DFT results

Crystal & Space group & measured & Theory & Result \\
\hline
K₅IrO₆ & C2/m & - & hybrid DFT (HSE06) & calculated smallest valence-to-conduction band separation at the same k-point 1.39 eV \\
Ba₂YUO₆ & I4/m & - & hybrid DFT (HSE06) & calculated smallest valence-to-conduction band separation at the same k-point 3.92 eV \\
SrYMnSe₄ & P2₁/m & - & hybrid DFT (HSE06) & calculated smallest valence-to-conduction band separation at the same k-point 0.95 eV \\
C14H9LaN2O10 & P-1 & - & hybrid DFT (HSE06) & calculated smallest valence-to-conduction band separation at the same k-point 3.54 eV; calculated Eg (with SOC) 3.40 eV \\
Li₅TaO₅ & C2/m & - & hybrid DFT (HSE06) & calculated smallest valence-to-conduction band separation at the same k-point 5.52 eV \\
chalcopyrite MgSnP₂ & - & - & hybrid DFT (HSE06) & calculated smallest valence-to-conduction band separation at the same k-point 2.13 eV; calculated Eg (with SOC) 2.11 eV; density ρ 3.41 g/cm3; energy relative to the most stable decomposition products -3 meV atom⁻¹ \\
AgBiS₂ & R-3m & AgBiS2 (alloy, Fm-3m): band gap = 0.98 eV (295 K, UV-Vis-NIR absorption) & hybrid DFT (HSE06) & calculated smallest valence-to-conduction band separation at the same k-point 1.85 eV; calculated Eg (with SOC) 0.68 eV; calculated lowest direct energy gap with spin–orbit effects 1.37 eV \\
C₁₀H₈I₂N₂Pd & C2/c & - & hybrid DFT (HSE06) & calculated smallest valence-to-conduction band separation at the same k-point 2.58 eV; calculated Eg (with SOC) 2.40 eV; calculated lowest direct energy gap with spin–orbit effects 2.40 eV \\
KNa₂ScCl₆ & R3 & - & hybrid DFT (HSE06) & calculated smallest valence-to-conduction band separation at the same k-point 5.81 eV; calculated Eg (with SOC) 5.79 eV \\
C4H6NO5Rh & P21/c & - & r2SCAN+rVV10 & calculated smallest valence-to-conduction band separation at the same k-point 1.38 eV \\
Ag2MgGeO4 & I-4 & - & hybrid DFT (HSE06) & calculated smallest valence-to-conduction band separation at the same k-point 2.21 eV; density ρ 5.63 g/cm3; energy relative to the most stable decomposition products 20 meV atom⁻¹ \\
K₂Cu₂SnTe₄ & Ibam & - & hybrid DFT (HSE06) & calculated smallest valence-to-conduction band separation at the same k-point 1.08 eV; calculated Eg (with SOC) 0.85 eV \\
RbNaPbF₆ & P312 & - & hybrid DFT (HSE06) & calculated smallest valence-to-conduction band separation at the same k-point 5.84 eV; calculated Eg (with SOC) 5.84 eV; calculated lowest direct energy gap with spin–orbit effects 5.84 eV \\
Ge₂Sb₂Se₅ & P-3m1 & - & hybrid DFT (HSE06) & calculated smallest valence-to-conduction band separation at the same k-point 0.51 eV \\
KAg₂MoBr₈ & P-1 & - & hybrid DFT (HSE06) & calculated smallest valence-to-conduction band separation at the same k-point 0.63 eV \\
Eu6ReO12 & R-3 & - & hybrid DFT (HSE06) & calculated smallest valence-to-conduction band separation at the same k-point 0.78 eV \\